Computed values

We ran r2SCAN+rVV10 on a random solid solution of Ti<sub>0.762</sub>Zr<sub>0.238</sub>Te<sub>2</sub> in P-3m1 and found that its average volume per atom is 28.2 Å³/atom. When NiAu<sub>6</sub> intermetallic in C2/m is calculated with r2SCAN meta-GGA, the average volume per atom is 16.8 Å³/atom. We ran r2SCAN meta-GGA on yttrium nickel gold boride (YNi<sub>3</sub>AuB) in P6/mmm and found that its average volume per atom is 13.5 Å³/atom. We ran r2SCAN meta-GGA on MnPb<sub>4</sub> intermetallic in Im-3m and found that its average volume per atom is 29.9 Å³/atom. When iron aluminum silicide (Fe<sub>2</sub>AlSi) in P4/mmm ((100) in-plane biaxial strain of -1.2%) is calculated with r2SCAN meta-GGA, the average volume per atom is 10.6 Å³/atom. We ran r2SCAN meta-GGA on Zr3C2N in P-3m1 and found that its average volume per atom is 12.8 Å³/atom. We ran r2SCAN+U on CuO in I41/acd and found that its average volume per atom is 9.7 Å³/atom. Measurements on CuO (C2/c) find a volume of 10.11 Å³/atom (diffraction). We ran r2SCAN meta-GGA on Y<sub>3</sub>AgIn intermetallic in Cmcm and found that its average volume per atom is 27.1 Å³/atom. When K2MgPu3O12 in P-1 is calculated with r2SCAN+U, the average volume per atom is 17.1 Å³/atom. We ran r2SCAN+rVV10 on silver palladium telluride (AgPd<sub>2</sub>Te<sub>4</sub>) in Fd-3m and found that its average volume per atom is 26.5 Å³/atom. We ran TM on Ge1 Mo6 Si2 in P-62m and found that its average volume per atom is 14.7 Å³/atom. When Cd2 Cs2 Li2 S1 Se3 in C2 is calculated with r2SCAN+D3(BJ), the average volume per atom is 27.3 Å³/atom. When strontium osmium oxide (SrOsO<sub>4</sub>) in Pbcm is calculated with r2SCAN meta-GGA, the average volume per atom is 12.5 Å³/atom. We ran r2SCAN+rVV10 on indium tin telluride (In<sub>2</sub>SnTe<sub>3</sub>) in Immm and found that its average volume per atom is 30.4 Å³/atom. We ran HSE06 hybrid DFT on orthorhombic Cu<sub>2</sub>GeSe<sub>3</sub> in Imm2 and found that its average volume per atom is 21.9 Å³/atom. In the lab, Cu2GeSe3 (Cc) shows a volume of 21.48 Å³/atom (293 K, diffraction). When sodium molybdenum chloride (NaMoCl<sub>6</sub>) in P4<sub>2</sub>/m is calculated with r2SCAN+U+rVV10, the average volume per atom is 25.2 Å³/atom. We ran MEAM (force field) on TiAl3-type VPt<sub>3</sub> ((100) in-plane biaxial strain of +1%) and found that its average volume per atom is 14.6 Å³/atom. When unstrained VPt3 (I4/mmm) is measured, the volume is 14.58 Å³/atom (diffraction). We ran HSE06 hybrid DFT on stannite Cu<sub>2</sub>ZnSiTe<sub>4</sub> ((100) in-plane biaxial strain of +2.4%) and found that its average volume per atom is 27.5 Å³/atom. We ran r2SCAN meta-GGA on hafnium zirconium beryllium germanide (Hf<sub>3</sub>Zr<sub>3</sub>BeGe<sub>2</sub>) in P-62m and found that its average volume per atom is 19.3 Å³/atom. When As1 Ca1 Cu1 O5 in P2<sub>1</sub>2<sub>1</sub>2<sub>1</sub> is calculated with r2SCAN meta-GGA, the average volume per atom is 12.5 Å³/atom. When Al3 Ga1 P3 Sb1 in Amm2 is calculated with DFT (PBEsol), the average volume per atom is 22.3 Å³/atom. We ran r2SCAN+U on Cu1 Ge1 Mg1 O4 in Imma and found that its average volume per atom is 10.4 Å³/atom. When TaIr<sub>6</sub>Ga intermetallic in Fm-3m is calculated with r2SCAN meta-GGA, the average volume per atom is 14.5 Å³/atom. We ran r2SCAN meta-GGA on lanthanum manganese zinc nitride (La<sub>6</sub>MnZnN<sub>2</sub>) in I4/mmm (remark: doubtful) and found that its average volume per atom is 25.1 Å³/atom. When Ac2 Hf1 N2 Te2 in I4/mmm is calculated with revTPSS, the average volume per atom is 23.5 Å³/atom. We ran r2SCAN meta-GGA on magnesium vanadium oxide (Mg<sub>8</sub>V<sub>5</sub>O<sub>16</sub>) in P1 and found that its average volume per atom is 10.1 Å³/atom. We ran r2SCAN meta-GGA on Hf2PSe in R3m and found that its average volume per atom is 18.9 Å³/atom. We ran r2SCAN meta-GGA on MnAg4 in I4/m and found that its average volume per atom is 16.9 Å³/atom. We ran r2SCAN meta-GGA on V<sub>2</sub>Al<sub>3</sub> intermetallic in C2/m and found that its average volume per atom is 14.3 Å³/atom. We ran B3LYP on cesium mercury sulfide (Cs<sub>2</sub>Hg<sub>3</sub>S<sub>4</sub>) in Ibam and found that its average volume per atom is 33.1 Å³/atom. In experiments on Cs2Hg3S4 (Ibam), the volume is 29.19 Å³/atom (293 K, diffraction). When Bi2 S1 Sb2 Te5 in R3m (ε_[11-20] = +2%, uniaxial) is calculated with r2SCAN+D3(BJ), the average volume per atom is 32.3 Å³/atom. When nickel chromium oxide (NiCr<sub>3</sub>O<sub>6</sub>) in R-3 is calculated with r2SCAN+U, the average volume per atom is 9.6 Å³/atom.